rVV10 gives Te3SeO8 [Pm] (remark: doubtful: the cell and its end members may not have kept one structure) an energy of mixing from SeO2 and TeO2 in the Pmc21 structure of 1.408 meV/atom. r2SCAN+U+rVV10 predicts that CrBr2F2 [Cmmm] has an electron mass (along c) of 0.035 m_e, an electron mass (along b) of 11 m_e and an electron mass (along a) of 22 m_e. DFT (r2SCAN) predicts that SnZn5La6 [Cmmm] has a unscreened plasma energy of free electrons of 2.61 eV, a least unscreened plasma energy over polarisations of 2.50 eV, a lowest plasmon of 11.83 eV, a plasmonic quality −ε1/ε2 at 633 nm of 0.23, a sunlight absorbed by an opaque piece of 40 % and a daylight through a 10 nm film of 23 %. DFT (r2SCAN) predicts that Sr2CoAlO5 [Ima2] has an energy of formation of -2.7 eV/atom. DFT (r2SCAN) gives ZnIrNiTi [I-4m2] an electrons per atom (filled shells, Zn 3d) of 9.9 and a band centre from the Fermi level (filled shells, Zn 3d) of -7.44 eV. r2SCAN+rVV10 predicts that arsenolite (As4O6) [Fd-3m] has an energy above hull of 8 meV/atom, a cohesive energy of 4.23 eV/atom and a density of 4.03 g/cm³. In experiments on As4O6 (Fd-3m), the cohesive energy is 4.1007 eV per atom (arsenolite, 0 K) and the density is 3.865 g/cm³ (cubic). DFT (r2SCAN) gives Zn2W2NbTa3 [I4mm] a density of states within about 0.4 eV of the Fermi level of 0.464 states/eV per atom, a highest zone-centre vibration of the computed cell of 230.9 cm⁻¹ and an energy of mixing from Nb2WZn and Ta2WZn in the P4/mmm structure of 0.572 meV/atom. DFT (r2SCAN) gives an aluminum–hydrogen defect pair (Al_Si–H_i) in 4H-SiC [P63mc] a binding energy (positive if they attract) (Al_Si(-1) + H_i(+1) → Al_Si–H_i(0)) of 1.23 eV and a binding energy (positive if they attract) (Al_Si(-1) + H_i(-1) → Al_Si–H_i(-2)) of -0.39 eV. DFT (r2SCAN) predicts that BaSr(SeO3)2 [R-3] has an elastic constant (C11) of 97.8 GPa, an elastic constant (C12) of 46.3 GPa, an elastic constant (C13) of 39.8 GPa, an elastic constant (C33) of 43.6 GPa, an elastic constant (C44) of 21.2 GPa and an elastic constant (C14) of 4.7 GPa. DFT (r2SCAN) gives Hf8C5N3 [R-3m] a vibrational free energy (50 K) of 65 meV/atom, a vibrational free energy (100 K) of 63 meV/atom, a vibrational free energy (200 K) of 53 meV/atom, a vibrational free energy (298 K) of 35 meV/atom, a vibrational free energy (600 K) of -56 meV/atom and a vibrational free energy (1000 K) of -231 meV/atom. DFT (r2SCAN) gives K2NaN3H6(001) [P42/m] (terminated by half a layer of K, with 2 H beneath, from the bulk band edges) a surface ionization energy of 4.0 eV. DFT (r2SCAN) predicts that Au2Th [P6/mmm] has a plasma frequency of 4.59 eV, a rms Fermi velocity of 5.90 ×10⁵ m/s, a resistivity times mean free path of 15.1 ×10⁻¹⁶ Ω m², a lowest plasma frequency of 4.45 eV, a highest plasma frequency of 4.85 eV and a resistivity times mean free path along best axis of 13.7 ×10⁻¹⁶ Ω m². DFT (r2SCAN) predicts that SnCuF6 [P-1] has a hole mass (at 21° from the normal to the ab plane) of 5.3 m_e and a hole mass (along a) of 25 m_e. DFT (PBEsol) gives Ga2InAlN2As2 [Pm] (+4.5% biaxial strain in the (001) plane, other dimensions held) a lowest optical phonon at the zone centre (negative if imaginary) of 78.27 cm⁻¹. HSEsol gives Cd substituting for Sn in Ta3Sn [Pm-3n] (25% Cd) a density of states within about 0.4 eV of the Fermi level of 0.901 states/eV per atom. r2SCAN+U+rVV10 gives Ti2I3Cl3 [Pm] a volume of 32 Å³/atom. DFT (r2SCAN) predicts that PtLa2S [R-3m] has a density of states within about 0.2 eV of the Fermi level of 0.694 states/eV per atom and a mean Fermi velocity of 2.579 10⁵ m/s. DFT (r2SCAN) predicts that IrFe5 [P4/mmm] has a volume of 12 Å³/atom. r2SCAN+rVV10 gives C16H9MnO6 [P-1] an electron mass (at 8° from [110]) of 1.7 m_e and an electron mass (at 13° from [1−10]) of 13 m_e. r2SCAN+U+rVV10 predicts that MoK2Br4Cl2 [C2/m] has an electrons per atom (filled shells, K 3p) of 6.0, a band centre from the valence band top (filled shells, K 3p) of -12.27 eV, an electrons per atom (filled shells, Mo 4d) of 4.5, a band centre from the valence band top (filled shells, Mo 4d) of -3.12 eV, an electrons per atom (filled shells, Br 4p) of 5.5 and a band centre from the valence band top (filled shells, Br 4p) of -1.58 eV. DFT (r2SCAN) predicts that InFeSc2C [P4/mmm] has a volume of 16 Å³/atom. DFT (r2SCAN) predicts that SrHBr [P4/nmm] (at 300 K) has a lattice thermal conductivity within one 100 nm grain (a) of 3.3 W/(m K), a lattice thermal conductivity within one 100 nm grain (b) of 3.3 W/(m K) and a lattice thermal conductivity within one 100 nm grain (c) of 2.1 W/(m K). hybrid DFT (HSE06) gives Mn3Si [P63/mmc] (spins up-up-down) a density of states within about 0.2 eV of the Fermi level of 0.294 states/eV per atom, a spin polarisation near the Fermi level of -10.31 % and a largest spin moment on one atom of 3.426 μB. Experiment gives Mn3Si (Fm-3m) an ordered moment of 1.72 μB (for Mn, the larger of two Mn sites' moments, at a low temperature, by neutron diffraction, on a single crystal). DFT (r2SCAN) predicts that Sn2Al3AgCa3 [P-62m] has a mean Bader basin volume (Ca) of 14.4 Å³, a mean Bader basin volume (Ag) of 30.2 Å³, a mean Bader basin volume (Al) of 19.3 Å³ and a mean Bader basin volume (Sn) of 39.5 Å³.